With r2SCAN, we obtain for V4Cr2Ge3C3 (No. 15) a largest spin moment within a sphere of 1.73 μB and a best other order less best altermagnet of -110 meV per magnetic atom.
Calculations on EuPd2P2 (No. 139) with r2SCAN yield a largest spin moment within a sphere of 6.72 μB.
Calculations on Hf6FeIn2 (P-62m) with r2SCAN yield a largest spin moment within a sphere of 1.37 μB.
Calculations on CsZnUSe3 (No. 63) with r2SCAN+rVV10 yield a largest spin moment within a sphere of 2.68 μB and a best other order less best altermagnet of -15 meV per magnetic atom.
With r2SCAN+U, we obtain for Na2MnSi2O6 (No. 58) a largest spin moment within a sphere of 4.28 μB, a mean spin splitting in the top 1 eV of filled states of 0.000 eV, a mean spin splitting in the bottom 1 eV of empty states of 0.005 eV and a best other order less best altermagnet of -0.1 meV per magnetic atom.
Calculations on Sr5AgO6 (No. 12) with r2SCAN yield a largest spin moment within a sphere of 0.32 μB.
With r2SCAN+U, we obtain for iron orthogermanate (No. 88) a largest spin moment within a sphere of 3.48 μB and a best other order less best altermagnet of -6.6 meV per magnetic atom. In the lab, Fe2GeO4 (Fd-3m) shows an ordered moment of 4.05 μB (for Fe, 1.8 K, neutron powder diffraction).
Calculations on iron triantimonide (No. 204) with r2SCAN yield a largest spin moment within a sphere of 1.70 μB and a best other order less best altermagnet of -20 meV per magnetic atom.
Calculations on CdMn3Br8 (R-3m) with r2SCAN+U+rVV10 yield a largest spin moment within a sphere of 4.57 μB.
Calculations on Ti6FeZn2 (No. 189) with r2SCAN yield a largest spin moment within a sphere of 1.11 μB.
With r2SCAN, we obtain for Mg15V (No. 187) a largest spin moment within a sphere of 3.08 μB.
With r2SCAN, we obtain for ZrTaFe (No. 38) a largest spin moment within a sphere of 2.44 μB.
Calculations on La4FeSn8 (No. 25) with r2SCAN yield a largest spin moment within a sphere of 2.69 μB.
With r2SCAN+U, we obtain for CaLaFeSnO6 (No. 7) a largest spin moment within a sphere of 4.01 μB and a best other order less best altermagnet of -1.0 meV per magnetic atom.
With r2SCAN, we obtain for PdHfF6 (No. 225) a largest spin moment within a sphere of 1.48 μB.
Calculations on LiCrCl4 (No. 74) with r2SCAN+U yield a largest spin moment within a sphere of 2.74 μB and a best other order less best altermagnet of -14 meV per magnetic atom.